Computed values

r²SCAN predicts that Ta3NiO8 (Cm) has an average volume per atom of 13.0 Å³/atom.

r²SCAN gives Mo₂SbS₂ (P2₁/m) a CIE L* of 70, a color coordinate a* of 0.00, a yellowness (b*) of -3 and a CIELAB chroma of 3.

HSE06 on a learned potential's paths gives Srᵢ diffusion in SrRu₂O₆ (P3̄1m) (ion charge: 2, path: the easiest) an E_m of 1.05 eV.

GGA-PBEsol predicts that Zr₄Ti₃Mn₅V₄ (I4mm) (remark: doubtful) has a largest single-site spin moment (m_max) of 0.545 μB.

r2SCAN+U shifted to the HSE06 gap predicts that MnInMoF₆ (P3̄1c) has a direct absorption edge (α = 1 μm⁻¹) of 4.13 eV, a theoretical absorption onset energy minus bandgap of 0.25 eV, a direct absorption edge (α = 10 μm⁻¹) of 4.35 eV, a 589 nm absorption coefficient due to k-conserving transitions of 0.00 per μm and an ideal solar conversion efficiency of a 0.5 micron thick PV cell without phonon-assisted absorption of 0.0 %.

r2SCAN+U predicts that SrMn(SeO₄)₂ (R3̄) has a one-dimensional r.m.s. amplitude of vibration of strontium atoms at 0 K of 0.051 angstrom, a one-dimensional r.m.s. amplitude of vibration of manganese atoms at 0 K of 0.047 angstrom, a one-dimensional r.m.s. amplitude of vibration of selenium atoms at 0 K of 0.038 angstrom and a one-dimensional r.m.s. amplitude of vibration of oxygen atoms at 0 K of 0.065 angstrom.

r²SCAN gives ZrNb(PO4)3 (R3c) a bulk modulus of 75.9 GPa.

RPBE predicts that a (0001) slab of Ir₅Pt₆Cu₄ (P3̄m1) (remark: on (0001), next to Pt) has a RPBE energy barrier for dissociative chemisorption of H₂(g) of 0.55 eV, an E_TS for H₂ dissociation in RPBE of 0.55 eV and a DFT-RPBE energy of side-by-side H₂ dissociation products of -0.29 eV.

r²SCAN gives La₃Co₇Pd₂ (R3̄m) a La 5d electron count per atom (filled states) of 2.6, an E_F-referenced center of mass of the occupied La 5d partial DOS of -2.51 eV, a La 4f electron count per atom (filled states) of 0.2, an E_F-referenced center of mass of the occupied La 4f partial DOS of -1.78 eV, a Co 3d electron count per atom (filled states) of 7.7 and an E_F-referenced center of mass of the occupied Co 3d partial DOS of -2.22 eV.

GFN1-xTB (tight binding) gives Pd7Ga (Fm-3m) a softest optical mode frequency at q = 0 (negative if unstable) of 62.82 cm^-1.

r2SCAN + spin-orbit coupling gives TaN (P-62m) (remark: The undoped crystal's own electrons and holes change the coefficient by 10 μV/K or more up to 10²⁰ per cm³ at 300 K, up to 10²¹ at 600 K and up to 10²¹ at 900 K, and the second set's often at heavier doping and lower temperature too. Those values, of which some even have their sign reversed, hang on the overlap, and on giving electrons and holes the same relaxation time. r2SCAN can close a real gap. HSE06 gives these bands no gap) an undoped electrical conductivity over relaxation time at 300 K of 210 ×10¹⁸ per Ω m s, an undoped electrical conductivity over relaxation time at 600 K of 210 ×10¹⁸ per Ω m s and an undoped electrical conductivity over relaxation time at 900 K of 210 ×10¹⁸ per Ω m s.

r²SCAN predicts that LaYMg₁₄ (Amm2) has an average volume per atom of 24.7 Å³/atom.

r²SCAN gives AuCuAl₂Se₄ (I4̄) (strained +1.12% in shear between [100] and [001]) a softest optical mode frequency at q = 0 (negative if unstable) of 12.05 cm^-1.

r²SCAN gives TiMn2S6 (P-3m1) (remark: doubtful: the gap is so narrow that the bands may be crossed or inverted) a theoretical band gap of 0.14 eV.

DD-r2SCANH with spin-orbit coupling gives KSbCl₄ (P2/c) a DD-r²SCANH E_g(min. direct) − E_g(fundamental) of 0.17 eV.

r²SCAN gives Sr₂LuRuO₆ (P2₁/c) (600 K) an a-axis lattice thermal conductivity of 1.9 W/(m·K), a κ_L,b of 1.8 W/(m·K) and a lattice thermal conductivity along the c axis of 1.9 W/(m·K).

r²SCAN gives LaPt₂AuSi (P4/nmm) a R(450 nm) of 43 %, a R(550 nm) of 38 %, a R(633 nm) of 43 % and a R(650 nm) of 46 %.

AMSET without the carriers' screening of phonons (r2SCAN's bands fitted to HSE06's, with spin-orbit coupling) gives AgCd₂GaTe₄ (I4̄2m) (temperature: 900, bands: hse06, carriers: holes, doping: 19) an AMSET-predicted Seebeck coefficient α at n_h = 10¹⁹ cm⁻³ and T = 900 K of 418 uV/K, a p-type PF_max (AMSET, 900 K) of 15.9 μW/(cm K²), a maximum p-type power factor along the best axis at 900 K from AMSET of 16.1 μW/(cm K²), an AMSET p-type PF_best/PF_worst at 900 K and the optimal doping for the best axis of 1.0 and a p-type zT_max at 900 K for an assumed κ_lat of 0.89.

r2SCAN+rVV10 predicts that magnesite (MgCO₃) (R3̄c) has an a-axis length of 4.626 angstrom and a c-axis lattice parameter of 14.848 angstrom. As measured, it has a = 4.633, c = 15.016 Å (magnesite, synthetic).

r²SCAN predicts that La₂CF (R3m) has a V_zz at the C nucleus of 0.36 ×10²¹ V/m², a η of the EFG at C of 0.00, a V_zz at the F nucleus of -0.24 ×10²¹ V/m² and a η of the EFG at F of 0.00.

r²SCAN gives LiLuF4 (I41/a) an average volume per atom of 11.4 Å³/atom.

r²SCAN gives Nb₃Al₂C₂ (P6₃/mmc) a magnetization M of 0.00 Bohr magnetons per atom.

r²SCAN predicts that URhIn₅ (P4/mmm) has a largest spin magnetic moment in an atom-centered sphere of 2.60 μB. In experiments on URhIn5 (P4/mmm), the ordered moment is 1.65 μB (single crystal, for U, single-crystal neutron diffraction).

r²SCAN predicts that Zr2Ag3In3 (Pmmm) has a shortest Ag–Ag distance of 2.97 angstrom, a minimum silver–indium bond distance d_min of 3.00 angstrom and a minimum zirconium–indium bond distance d_min of 3.02 angstrom.

HSE predicts that NiPSe₃ (C2/m) ((001) biaxial strain, ε = +2.4%) (remark: not the ground state) has a largest single-site spin moment (m_max) of 1.516 μB.

r²SCAN predicts that hexagonal Gd₂O₃ (300 K) has a median heat-carrier MFP of 12 nm, a median phonon group velocity (heat-carrying modes) of 3.0 km/s and a median relaxation time τ of the heat carriers of 4.6 ps.

r2SCAN+U predicts that FrMn₂O₄ (P1̄) has a conduction-band effective mass at 3° from the a axis of 1.2 mₑ and a m_e* along b of 1.5 mₑ.

DD-RSH-CAM with spin-orbit coupling predicts that LuScO₃ (R3c) has a theoretical energy by which the lowest direct gap exceeds the band gap with the DD-RSH-CAM functional of 0.00 eV.

r²SCAN predicts that BaPaMoO₆ (P3̄1c) has a minimum molybdenum–oxygen bond distance d_min of 1.98 angstrom, a minimum protactinium–oxygen bond distance d_min of 2.17 angstrom and a minimum barium–oxygen bond distance d_min of 2.73 angstrom.

RPBE against the same mixture relaxed again predicts that B₅C₂N₅ (P3m1) (compare: mixture) has an E_RPBE(compound) − E_RPBE(competing-phase mixture) of 226 meV per atom.

r²SCAN gives Sc4TiCu5 (P4/mmm) an enthalpy of formation of -0.22 eV per atom.

r2SCAN+rVV10 with HSE06 band edges predicts that an Al_Mg center in MgCdTe₂ (P4̄m2) (under the most favorable growth conditions for the defect) has a formation energy in the +1 charge state with the Fermi level at the valence band maximum of -1.20 eV, a formation energy in the 0 charge state with the Fermi level at the valence band maximum of 1.14 eV and a formation energy in the -1 charge state with the Fermi level at the valence band maximum of 3.70 eV.